formula & method & conventional cell volume [Å³] \\
\hline
TiO (Fm-3m, 8 atoms per cell, diffraction) & experiment & 79.12 \\
Ce2Zn5Sn (Cmcm, 32 atoms per cell, 200 K, diffraction) & experiment & 682.3 \\
YbRu2Ge2 (CeAl2Ga2 type, I4/mmm, 10 atoms per cell) & experiment & 172.5 \\
YbMgPd (Pnma, 12 atoms per cell, diffraction) & experiment & 263.2 \\
CsLiH4S2N2O6 (P-1, Z = 2, diffraction) & experiment & 401.8 \\
Na2Cu3H8Se4O16 (P21/c, 66 atoms per cell, 296 K, diffraction) & experiment & 740.7 \\
DyGa2 (AlB2 type, P6/mmm, 3 atoms per cell, X-ray diffraction) & experiment & 62.14 \\
Cs3Rh2Cl9 (hexagonal, K3W2Cl9-related, P63/mmc, 28 atoms per cell) & experiment & 803.2 \\
CeTl5Fe2N12O24 (Pn-3, Z = 2, diffraction) & experiment & 1181 \\
LiTaO3 (R3c, hexagonal axes, Z = 6, undoped, melt Li/Ta 0.951, powder X-ray diffraction) & experiment & 317.2 \\
Nb3Pt (Pm-3n, 8 atoms per cell, diffraction) & experiment & 135.7 \\
CsYbCl3 (Pm-3m, Z = 1) & experiment & 160.7 \\
Li2S (cubic, Fm-3m, 12 atoms per cell) & experiment & 187.2 \\
Sr4PtO6 (K4CdCl6 type, R-3c, hexagonal axes, Z = 6) & experiment & 977.5 \\
KF (rock-salt, Fm-3m, 8 atoms per cell, powder X-ray diffraction) & experiment & 152.3 \\
YTe (Fm-3m, Z = 4, diffraction) & experiment & 228.5 \\
ZnAu (Pm-3m, 2 atoms per cell, diffraction) & experiment & 31.17 \\
Ca2Si3Ag (Fmmm, Z = 8, diffraction) & experiment & 1035 \\
Mg2V2O7 (P21/c, Z = 4, diffraction) & experiment & 516.4 \\
CuBiSeO (P4/nmm, Z = 2, 293 K, neutron powder diffraction) & experiment & 138 \\
Ba2InRuO6 (P-3m1, 30 atoms per cell, diffraction) & experiment & 430.3 \\
LaFe4Sb12 (Im-3, 34 atoms per cell) & experiment & 763.4 \\
Sr3GdRhO6 (K4CdCl6 type, R-3c, hexagonal axes, Z = 6, powder, X-ray Rietveld refinement) & experiment & 946.7 \\
Na2Ge2S5 (Cmcm, 72 atoms per cell, diffraction) & experiment & 1736 \\
MgI2 (P-3m1, Z = 1, 150 K, diffraction) & experiment & 102.5 \\
Tl2TeBr6 (P4/mnc, Z = 2, diffraction) & experiment & 595.7 \\
ZrO2 (cubic fluorite, Fm-3m, Z = 4, 2673 K, undoped) & experiment & 145.3 \\
Cr2O3 (R-3c, hexagonal axes, 30 atoms per cell, diffraction) & experiment & 287 \\
GaS (hexagonal, layered, P63/mmc, Z = 4) & experiment & 172.9 \\
FeSe (P4/nmm, Z = 2, 295 K, powder X-ray diffraction) & experiment & 78.77 \\
BaTiO3 (P4mm, Z = 1, 298 K, diffraction) & experiment & 64.06 \\
CaNi4B (P6/mmm, Z = 2, diffraction) & experiment & 152.1 \\